Laboratory data

Researchers measured MnPt5P (anti-CeCoIn5-type tetragonal, P4/mmm, Z = 1, XRD) and found that its unit cell volume is 105.2 Å³.

Researchers measured Rb2SiF6 (Fm-3m, 36 atoms per cell, 293 K, powder X-ray diffraction) and found that its unit cell volume is 602.5 Å³.

When EuSe (Fm-3m, 8 atoms per cell, 298 K) is measured, the unit cell volume is 237.3 Å³.

When GaCuS2 (I-42d, 16 atoms per cell, diffraction) is measured, the unit cell volume is 299.5 Å³.

Researchers measured Sn4As3 (R-3m, hexagonal axes, 21 atoms per cell, X-ray diffraction) and found that its unit cell volume is 521.3 Å³.

Researchers measured La2CuO4 (Cmce, 28 atoms per cell, diffraction) and found that its unit cell volume is 381.7 Å³.

When InTe (B37, I4/mcm, 16 atoms per cell) is measured, the unit cell volume is 508.8 Å³.

When CuAl2 (C16, I4/mcm, 12 atoms per cell, Kossel technique) is measured, the unit cell volume is 179.2 Å³.

When CuInTe2 (tetragonal, I-42d, Z = 4) is measured, the unit cell volume is 471.9 Å³.

Researchers measured YHSO5 (P21/c, Z = 8, 293 K, diffraction) and found that its unit cell volume is 707.7 Å³.

When NpRh3 (AuCu3 type, Pm-3m, 4 atoms per cell, polycrystal, 298 K, X-ray powder diffraction) is measured, the unit cell volume is 64.34 Å³.

Researchers measured LaSi2 (C_c (ThSi2 type), I41/amd, 12 atoms per cell) and found that its unit cell volume is 251.9 Å³.

Researchers measured La2O3 (cubic C-type (bixbyite), Ia-3, Z = 16) and found that its unit cell volume is 1470 Å³.

Researchers measured RhO2 (rutile, P42/mnm, Z = 2) and found that its unit cell volume is 62.16 Å³.

Researchers measured C4S3N5 (P-1, 24 atoms per cell, 293 K, diffraction) and found that its unit cell volume is 333.8 Å³.

Researchers measured Pr5In11Ni6 (Cmmm, 44 atoms per cell, diffraction) and found that its unit cell volume is 935.2 Å³.

When HgC2N2O2 (Cmce, 28 atoms per cell, 295 K, X-ray diffraction) is measured, the unit cell volume is 437 Å³.

Researchers measured ScCl3 (R-3, hexagonal axes, Z = 6, 293 K, diffraction) and found that its unit cell volume is 626.6 Å³.

Researchers measured KScF4 (C2/m, 48 atoms per cell, 293 K, diffraction) and found that its unit cell volume is 802.1 Å³.

Researchers measured EuAg2 (Imma, 12 atoms per cell, diffraction) and found that its unit cell volume is 296.2 Å³.

Researchers measured LiZn (Fd-3m, 16 atoms per cell, diffraction) and found that its unit cell volume is 240.9 Å³.

Researchers measured CaSnO3 (Pm-3m, 5 atoms per cell, diffraction) and found that its unit cell volume is 54.87 Å³.

When SrLaCuSe3 (Pnma, Z = 4) is measured, the unit cell volume is 600.1 Å³.

When CsTmSeCl2O3 (P21/c, Z = 4, diffraction) is measured, the unit cell volume is 785.9 Å³.